First-principles data

Formula; Space group; Method; Result; measured
UCdNa2Br8; P2/m; HSE; maximum absolute local magnetic moment on U (atomic-sphere integration) 1.94 μ_B; -
ReCdSr2O6; C2/m; HSE; maximum absolute local magnetic moment on Re (atomic-sphere integration) 0.43 μ_B; -
UK2Br5; Pnma; HSE; maximum absolute local magnetic moment on U (atomic-sphere integration) 2.79 μ_B; -
Rh2NiF11; Iba2; HSE; "maximum absolute local magnetic moment on Ni (atomic-sphere integration) 1.77 μ_B; maximum absolute local magnetic moment on Rh (atomic-sphere integration) 0.79 μ_B; maximum absolute local magnetic moment on F (atomic-sphere integration) 0.16 μ_B"; -
Ce2HfGeN5; Cmc21; HSE; maximum absolute local magnetic moment on Ce (atomic-sphere integration) 0.86 μ_B; -
V3Li2O6; P1; HSE; maximum absolute local magnetic moment on V (atomic-sphere integration) 1.45 μ_B; -
V4MgO8F4; P1; HSE; maximum absolute local magnetic moment on V (atomic-sphere integration) 0.75 μ_B; -
WFeBa2O6; R-3m; HSE; maximum absolute local magnetic moment on Fe (atomic-sphere integration) 3.48 μ_B; WFeBa2O6 (I4/m): ordered moment 3.49 μB (for Fe, 10 K, neutron powder diffraction)